Sr12GeAs3N4 (Pm) / DFT-r2SCAN / volume 26.5 A^3/atom
C3MgY3 (Pmma, No. 51) / r2SCAN+rVV10 / volume 19.1 A^3/atom
Hf2PtSSe3Te2 (Cm, No. 8), +1% isotropic strain within the (001) plane / SevenNet-l3i5+D3(BJ) (machine-learned potential) / volume 24.6 A^3/atom
As2BaO8Sn (P-3, No. 147) / DFT-r2SCAN / volume 14.7 A^3/atom
CrMo8W (P-1, No. 2) / DFT-r2SCAN / volume 15.3 A^3/atom
AgAs2Ga3Se2 (P-4m2, No. 115) / DFT-r2SCAN / volume 23.9 A^3/atom
orthorhombic InS / r2SCAN+rVV10 / volume 23.7 A^3/atom [measured: volume 23.29 Å³/atom (diffraction)]
Br3INb2O2 (P1, No. 1) / r2SCAN+D3(BJ) / volume 24.0 A^3/atom
BaPb3Te4 (Cmmm, No. 65) / DFT-r2SCAN / volume 37.2 A^3/atom
ErPdBi (F-43m) / OFR2 / volume 23.8 A^3/atom
MnSi2 (Fm-3m, No. 225) / DFT-PBEsol / volume 13.4 A^3/atom
Al3Mg4 (P6/mmm, No. 191) / r2SCAN+rVV10 / volume 19.8 A^3/atom